Within HSE, ordered Ga0.2Al0.8As (space group Cmc2_1, No. 36) is found to have a theoretical min. direct gap of 2.32 eV and a theoretical SOC-corrected band gap of 2.05 eV.
When Cu2GeS2Se2Zn (alloy, I-4) is measured, the band gap is 1.69 eV (film, external quantum efficiency edge). Within r²SCAN, Cu2GeS2Se2Zn (space group Pmn2_1, No. 31) is found to have a theoretical min. direct gap of 0.62 eV.
Experimentally, Bi2ClGdO4 (P4/mmm) has a band gap of 2.34 eV (powder, diffuse reflectance). Bi2ClGdO4 (space group P4/mmm, No. 123) was studied in HSE, where its theoretical min. direct gap equals 2.75 eV and its theoretical SOC-corrected band gap equals 2.20 eV.
AgGaSeTe (space group I2_12_12_1, No. 24) was studied in HSE, where its theoretical min. direct gap equals 1.32 eV and its theoretical SOC-corrected band gap equals 1.13 eV.
As2InNa3 (space group P2_1/c, No. 14) was studied in HSE, where its theoretical min. direct gap equals 0.84 eV and its theoretical SOC-corrected band gap equals 0.78 eV.
Within HSE, TlNdBr4 (space group C2/c) (remark: 4f levels left out) is found to have a theoretical min. direct gap of 4.62 eV, a theoretical SOC-corrected band gap of 4.39 eV and a theoretical lowest direct energy gap with spin–orbit effects of 4.57 eV.
In the lab, CdZn3Se4 (alloy, F-43m) shows a band gap of 2.46 eV (film, 15 K, photoluminescence). Within HSE, CdZn3Se4 (space group Amm2) is found to have a theoretical min. direct gap of 2.03 eV and a theoretical SOC-corrected band gap of 1.93 eV.
Measurements on BMg3N3 (P63/mmc) find a density of 2.39 g/cm³ (hexagonal, Mg3BN3(I), low-pressure phase). low-pressure BMg3N3 was studied in HSE, where its theoretical min. direct gap equals 2.59 eV, its mass density equals 2.41 g/cm³ and its decomposition energy (negative if stable) equals 38 meV per atom.
Within HSE, C12H28BrN (space group I-4, No. 82) is found to have a theoretical min. direct gap of 5.53 eV, a theoretical SOC-corrected band gap of 5.41 eV and a theoretical lowest direct energy gap with spin–orbit effects of 5.42 eV.
C17H12N2 (space group P-1, No. 2) was studied in HSE, where its theoretical min. direct gap equals 3.64 eV and its theoretical SOC-corrected band gap equals 3.55 eV.
Within HSE, Ba2Cl2Te (space group Pnma, No. 62) is found to have a theoretical min. direct gap of 2.45 eV.
Within HSE, Au2SiTe3 (space group Cc) is found to have a theoretical min. direct gap of 1.43 eV, a theoretical SOC-corrected band gap of 1.31 eV and a theoretical lowest direct energy gap with spin–orbit effects of 1.35 eV.